crystal	symmetry	case	functional	remark	result	observed
Y3ScO6	Ia-3	Sc vacancy	r2SCAN with HSE06 band edges	-	emission linewidth at 300 K for electron capture by the -2 charge state 0.67 eV	-
Cu2CdSnS4	Pmn21	-	r²SCAN	-	energy above the hull (EAH) 9 meV per atom; E_coh per atom 3.52 eV atom⁻¹; crystallographic density D_x 4.76 g cm⁻³; formation energy per atom including spin-orbit coupling -0.523 eV atom⁻¹	Cu2CdSnS4 (tetragonal, I-42m): density 4.766 g/cm³ (X-ray density)
As2Se2S	C2/m	-	r2SCAN+rVV10	-	volume 23.7 A^3/atom	-
Ba2(HF)3(AsF6)(BF4)2F	P63/mmc	-	r²SCAN	-	barium electric field gradient (V_zz) -1.37 ×10²¹ V/m²; EFG asymmetry parameter η at the Ba site 0.00; size of the Ba NMR quadrupolar coupling C_Q 7.84 MHz; highest ν_NQR(Ba) 3.92 MHz; boron electric field gradient (V_zz) 0.129 ×10²¹ V/m²; EFG asymmetry parameter η at the B site 0.00	-
Fe3Ni2	P-3m1	-	EAM (force field)	without LO-TO splitting	highest phonon wavenumber at q = 0 (without LO–TO splitting) 293 cm⁻¹	-
hcp Zr	-	-	EAM (force field)	-	volume 23.4 A^3/atom	volume 23.28 Å³/atom (diffraction)
SrLaAg2As2	P-3m1	-	PET-MAD-S 1.6 (machine-learned potential)	-	volume 24.5 A^3/atom	-
Rh3Zn7	C2/m	-	r²SCAN	-	average Bader volume per Rh atom 17.2 Å^3; average Bader volume per Zn atom 11.9 Å^3	-
BaxSr1−xCu2O2 (x = 0.375)	I41/amd	random substitutional alloy	r²SCAN	-	volume 15.3 A^3/atom	-
C16H11N3	P-1	-	r2SCAN+rVV10	-	elastic constant C11 20.9 GPa; elastic constant C12 5.8 GPa; elastic constant C13 8.5 GPa; elastic constant C22 18.5 GPa; elastic constant C23 8.6 GPa; elastic constant C33 21.2 GPa	-
KHg(HF2)F4	P-1	-	r²SCAN	-	electron effective mass along [110] 2.4 m_e; electron effective mass along a direction 21° from [1−11] 20 m_e	-
a-Al0.7Mg0.3O0.98N0.25 deposited on GaN	-	-	r²SCAN	a learned potential made the glass	insulator density 2.90 g cm⁻³; insulator's high-frequency relative permittivity ε_∞ 3.00	-
Sc2FeZn3	R-3m	-	r²SCAN	-	unscreened Drude plasma frequency ħω_p 4.06 eV; minimum unscreened plasma energy over polarizations 3.73 eV; lowest plasmon energy 13.75 eV; localized surface plasmon resonance quality factor −ε_1/ε_2 at 633 nm 0.34; absorptance averaged over the solar spectrum in the opaque limit 41 %; visible light transmittance of a 10 nm film 32 %	-
NiAs-type BaO	-	-	PBEsol	-	volume 19.9 A^3/atom	-
a-Ge0.17Si0.14Te0.12Se0.57	-	-	r2SCAN+rVV10	a learned potential made the glass	mass density ρ_m 3.98 g cm⁻³	-
NpOs2Si2	I4/mmm	-	r²SCAN	-	electron occupation of the 3p subshell per silicon atom 2.7; silicon 3p band centre (filled states only, Fermi level at zero) -4.04 eV	-